DFT results

Ta5Cu in Cmmm was studied in HISS, where its computed band gap equals 0.00 eV. Within BEEF-vdW, FePd4Ni4 in I4/mmm (+3% biaxial strain in the (110) plane) is found to have a computed band gap of 0.00 eV. KYS2 in P-3m1 (lattice fixed to that of KBiS2) was studied in revPBE0, where its computed band gap equals 4.33 eV. Measurements on KYS2 (R-3m) find a band gap of 4.01 eV (doped, band edge in photoluminescence excitation). ordered K0.5Na0.5MgP in P4mm was studied in HSE06 hybrid DFT, where its computed band gap equals 2.27 eV. Na3ReBr2Cl6 in C2/m was studied in HSE06 hybrid DFT, where its computed band gap equals 0.66 eV. ordered CdSn0.5Ge0.5As2 in C2 was studied in vdW-DF-cx, where its computed band gap equals 0.00 eV. Within HSE06 hybrid DFT, YAG (Y3Al5O12) in Ia-3d is found to have a computed band gap of 6.26 eV. In experiments on Y3Al5O12 (Ia-3d), the optical gap is 6.4 eV (garnet, single crystal). K3AcU2Te6 in C2/m was studied in HSE06 hybrid DFT, where its computed band gap equals 0.93 eV.